compound, space group, case, method, result, measured
Sc2Pt4ZnSi3, P-4m2, -, DFT (r2SCAN), theoretical electronic band gap E_g with SOC included 0.00 eV, -
Sc2Ge1.8Si0.2O7, "C2/m, No. 12", chemically disordered alloy, hybrid DFT (HSE06), theoretical electronic band gap E_g with SOC included 6.41 eV; theoretical smallest valence-to-conduction band separation at the same k-point 6.43 eV; theoretical E_g bowing factor -0.24 eV, -
CuPt2W, "P4/mmm, No. 123", -, DFT (r2SCAN), theoretical electronic band gap E_g with SOC included 0.00 eV, -
BaPt2SbAs, P21/m, -, hybrid DFT (HSE06), theoretical electronic band gap E_g with SOC included 0.00 eV, -
IrEu2LiO6, "P2_1/c, No. 14", -, DFT (r2SCAN), theoretical electronic band gap E_g with SOC included 0.00 eV, -
ZnBiBa2O5, "Cmc2_1, No. 36", -, hybrid DFT (HSE06), theoretical electronic band gap E_g with SOC included 0.00 eV, -
Sn2Ga2Mg5, "Cmce, No. 64", -, DFT (r2SCAN), theoretical electronic band gap E_g with SOC included 0.00 eV, -
Al3V4Hf2C3, "C2/c, No. 15", -, DFT (r2SCAN), theoretical electronic band gap E_g with SOC included 0.00 eV, -
Ir4BaGe6, "Fmm2, No. 42", -, DFT (r2SCAN), theoretical electronic band gap E_g with SOC included 0.00 eV, -
Ti2MnIr2AuGa2, Pmm2, -, DFT (r2SCAN), theoretical electronic band gap E_g with SOC included 0.00 eV, -
InPt6Pd, "P4/mmm, No. 123", -, DFT (r2SCAN), theoretical electronic band gap E_g with SOC included 0.00 eV, -
Ag3AuTe2, P-1, -, hybrid DFT (HSE06), theoretical electronic band gap E_g with SOC included 0.00 eV, "Ag3AuTe2 (cubic petzite, I4132): band gap 0.58 eV (powder, 300 K, UV-Vis-NIR diffuse reflectance)"